Calculated properties

HLE17 run on AlCoMn2 (F-43m, no. 216), +1% [001] uniaxial strain, lateral dimensions fixed finished: largest single-site spin moment (m_max) = 3.774 μ_B
r²SCAN run on hexagonal CsNiF3 (P63/mmc), spins ferromagnetic finished: largest single-site spin moment (m_max) = 1.732 μ_B [experiment: CsNiF3 (P63/mmc): ordered moment 2.26 μB (for Ni, neutron diffraction)]
HSE run on SnMnSr (P4/nmm, no. 129), lattice parameters set to BaMnSn values finished: largest single-site spin moment (m_max) = 4.391 μ_B
GGA-PBEsol run on CoVSb (F-43m, no. 216), ferromagnetic alignment finished: largest single-site spin moment (m_max) = 1.057 μ_B, electronic DOS in a window of about ±0.4 eV centered on the Fermi energy = 1.081 states/eV per atom, spin polarisation in the vicinity of the Fermi level = 78.47 %
HSEsol run on VHf2Te6 (C2/m, no. 12) finished: largest single-site spin moment (m_max) = 1.887 μ_B
r²SCAN run on CoMn7 (Fm-3m, no. 225), Ga_Co, sublattice concentration 1/4 (remark: doubtful) finished: largest single-site spin moment (m_max) = 2.628 μ_B
HSE06+D3(BJ) run on C36H22Br3N10 (P-1, no. 2), at a pressure of 0.5 GPa (remark: doubtful: the run may have ended in a false, metastable or unconverged electronic or spin state) finished: largest single-site spin moment (m_max) = 0.000 μ_B
TASK run on Cd3MnS3Se (Amm2), -1% biaxial strain in the (001) plane finished: largest single-site spin moment (m_max) = 4.439 μ_B
DD-r²SCANH run on Tl2MoNaF6 (Fm-3m, no. 225), +2% equibiaxial strain in (111), other strain components zero finished: largest single-site spin moment (m_max) = 2.033 μ_B
HSE run on copper zinc silicon sulfide (Cu2ZnSiS4) (Pmn2_1, no. 31), W_Si, sublattice concentration 1/4 (remark: doubtful: two programs disagree under PBEsol) finished: largest single-site spin moment (m_max) = 1.153 μ_B
WC run on HfMnF6 (R-3, no. 148) finished: largest single-site spin moment (m_max) = 4.628 μ_B
mBEEF run on Pb2ErSbO6 (Fm-3m) finished: largest single-site spin moment (m_max) = 2.670 μ_B
GGA-PBEsol run on MnTiO4 (P2_1/c, no. 14), under biaxial strain of +2% in the (001) plane finished: largest single-site spin moment (m_max) = 2.285 μ_B, energy relative to the unstrained structure = 9.451 meV atom⁻¹, half-trace of the in-plane stress tensor (compression negative) = 7.664 GPa
HSE12s run on GdCrO4 (I41/amd), (110) surface, 7.6 Å film finished: largest single-site spin moment (m_max) = 6.970 μ_B
r²SCAN+SOC run on dysprosium oxychloride (DyOCl) (P4/nmm, no. 129) finished: largest single-site spin moment (m_max) = 4.785 μ_B [experiment: ordered moment 10.1 μB (tetragonal PbFCl-type, for Dy, 3.5 K, powder neutron diffraction)]
r²SCAN+rVV10 run on Pt2Zr2MoWS12 (C2) finished: largest single-site spin moment (m_max) = 1.871 μ_B